{"formula": "B in place of Ga or In at the interface of In0.25Ga0.75N on GaN(0001)", "case": "2.85×10¹⁴ per cm²", "xc": "HSE06 hybrid DFT", "interfacial segregation energy relative to bulk GaN [eV]": -0.65, "interfacial segregation energy relative to bulk In0.25Ga0.75N [eV]": -0.08, "energy change on moving the impurity from the interior of GaN to the interior of In0.25Ga0.75N [eV]": -0.57, "shift of the VBO and CBO (In0.25Ga0.75N − GaN) [eV]": -0.16}
{"formula": "orthorhombic Hg2S2Te3Zn3", "sg": "Imm2", "xc": "Stillinger-Weber (force field)", "lowest optical-branch frequency at the BZ center (negative for an imaginary mode) [1/cm]": 37.95}
{"formula": "tetragonal ZrH2 (101) deposited on trigonal HfSe2 (0001)", "xc": "r2SCAN+rVV10", "remark": "this method failed a lab check: work of separation", "ideal work of separation [J/m^2]": 0.67}
{"formula": "monoclinic Cr2MnSSe3", "sg": "Cm", "case": "T/K = 300", "xc": "r2SCAN meta-GGA", "median mean free path Λ of thermal energy carriers [nm]": 22, "v_median of heat-carrying phonons [km/s]": 2.5, "τ_median of heat-conducting phonons [ps]": 8.8}
{"formula": "tetragonal Ag3IrMg4", "sg": "P4/mmm", "xc": "r2SCAN meta-GGA", "average partial charge on magnesium by Bader partitioning [e]": 1.57, "average partial charge on iridium by Bader partitioning [e]": -2.13, "average partial charge on silver by Bader partitioning [e]": -1.39}
{"formula": "Fr2SnAs2S6", "sg": "P-3m1", "xc": "r2SCAN+rVV10", "3p-projected electron count per S site in the occupied bands": 4.7, "occupied S 3p band center relative to the valence band maximum [eV]": -2.34}
{"formula": "tetragonal As2CuSb", "sg": "I-42d", "xc": "r2SCAN+SOC", "remark": "The undoped crystal's own electrons and holes change the coefficient by 10 μV/K or more up to 10²⁰ per cm³ at 300 K, up to 10²⁰ at 600 K and up to 10²¹ at 900 K, and the second set's often at heavier doping and lower temperature too. Those values hang on the overlap, and on giving electrons and holes the same relaxation time. r2SCAN can close a real gap. HSE06 gives these bands no gap", "undoped Seebeck coefficient at room temperature in the density-of-states scattering model [uV/K]": 1, "undoped Seebeck coefficient at 600 K in the density-of-states scattering model [uV/K]": 9, "undoped Seebeck coefficient at 900 K in the density-of-states scattering model [uV/K]": 18}
{"formula": "Ti2FeCo3", "sg": "R-3m", "xc": "r2SCAN meta-GGA", "fractional change in magnetic moment per fractional change in volume": 1.41, "inverse volume compressibility [GPa]": 164}
{"formula": "CdP2", "sg": "Pna21", "xc": "GW (G₀W₀@r2SCAN)", "calculated lowest direct bandgap [eV]": 2.49, "quasiparticle renormalization factor Z at the VBM": 0.77, "spectral weight of the quasiparticle peak at the CBM": 0.78, "calculated fundamental gap including spin–orbit effects [eV]": 2.15, "calculated minimum direct band gap with spin-orbit coupling [eV]": 2.48, "experiment": "CdP2 (P43212): band gap 2.02 eV (single crystal, 293 K)"}
{"formula": "hexagonal O2SSc2(10-10) surface", "sg": "P6_3/mmc", "case": "outermost layer half a layer of S, subsurface ScO", "xc": "r2SCAN meta-GGA", "calculated Eg,surf [eV]": 2.36}
{"formula": "monoclinic ScTi2Zn2", "sg": "C2/m", "xc": "r2SCAN meta-GGA", "calculated density [g/cm^3]": 5.33}
{"formula": "ThP2O6F2", "sg": "P-3m1", "xc": "r2SCAN+rVV10", "energy separation between the two highest valence bands [eV]": 0.44}
{"formula": "tetragonal NPtSc2Ti", "sg": "P4/mmm", "xc": "r2SCAN meta-GGA", "atomic volume [Å³/atom]": 15.5}
{"formula": "rhombohedral Mn2NiPtSb2", "sg": "R3m", "xc": "r2SCAN meta-GGA", "average partial charge on manganese by Bader partitioning [e]": 0.88, "average partial charge on nickel by Bader partitioning [e]": -0.59, "average partial charge on platinum by Bader partitioning [e]": -1.32, "average partial charge on antimony by Bader partitioning [e]": 0.08}
{"formula": "tetragonal Al11NiTi4", "sg": "P4mm", "xc": "r2SCAN meta-GGA", "maximum local spin magnetic moment μ_spin within a sphere [μ_B]": 0.57}
{"formula": "orthorhombic HfO2", "sg": "Pca2_1", "case": "substitutional Ti impurity at the Hf site complexed with a substitutional Sc impurity at the Hf site (TiHf–ScHf)", "xc": "PBE0", "remark": "the host may rearrange around Sc_Hf–Ti_Hf(+2); the host may rearrange around Sc_Hf(+1)", "association energy (energy released on pairing) for (Sc_Hf-Ti_Hf)⁺² formed from Sc_Hf⁺¹ + Ti_Hf⁺¹ [eV]": 0.08}
{"formula": "trigonal C4Co", "sg": "P-3m1", "xc": "r2SCAN+rVV10", "formation energy from the elements [eV/atom]": 0.30}
{"formula": "Cr2PdPt5", "sg": "Pbam", "xc": "r2SCAN meta-GGA", "EFG tensor eigenvalue Vzz for Pd [×10²¹ V/m²]": -3.16, "ηQ(Pd)": 0.25, "Pd quadrupolar coupling constant CQ (absolute value) [MHz]": 50.5, "highest ν_NQR(Pd) [MHz]": 15.0}
{"formula": "triclinic F9O3V4", "sg": "P1", "xc": "r2SCAN+U shifted to the HSE06 gap", "principal index of refraction at λ = 589 nm with vibration direction 30° from c": 1.73, "refractive index at 589 nm in a direction 39° from the a axis": 2.03, "RI at 589 nm (vibration direction 42° from b)": 2.51}
{"formula": "monoclinic La5Pd5Zn2", "sg": "C2/m", "xc": "r2SCAN meta-GGA", "EFG tensor eigenvalue Vzz for Zn [×10²¹ V/m²]": 8.06, "ηQ(Zn)": 0.43, "Zn quadrupolar coupling constant CQ (absolute value) [MHz]": 23.8, "highest ν_NQR(Zn) [MHz]": 6.90}
{"formula": "rhombohedral Cr2O12S3", "sg": "R-3", "xc": "r2SCAN+U", "formation energy from the elements [eV/atom]": -1.79, "experiment": "formation enthalpy -2931 kJ/mol, or -1.7871 eV/atom (298 K)"}
{"formula": "monoclinic Au3La3Pt", "sg": "C2/m", "xc": "r2SCAN meta-GGA", "calculated band gap [eV]": 0.00}
{"formula": "ZnMn2Te4", "sg": "Fd-3m", "xc": "HSE06 hybrid DFT", "calculated single-spin-channel band gap [eV]": 0.76}
{"formula": "orthorhombic CaHfO3", "sg": "Cmcm", "xc": "HSE06 hybrid DFT", "calculated lowest direct bandgap [eV]": 5.66, "calculated fundamental gap including spin–orbit effects [eV]": 5.61, "calculated minimum direct band gap with spin-orbit coupling [eV]": 5.61}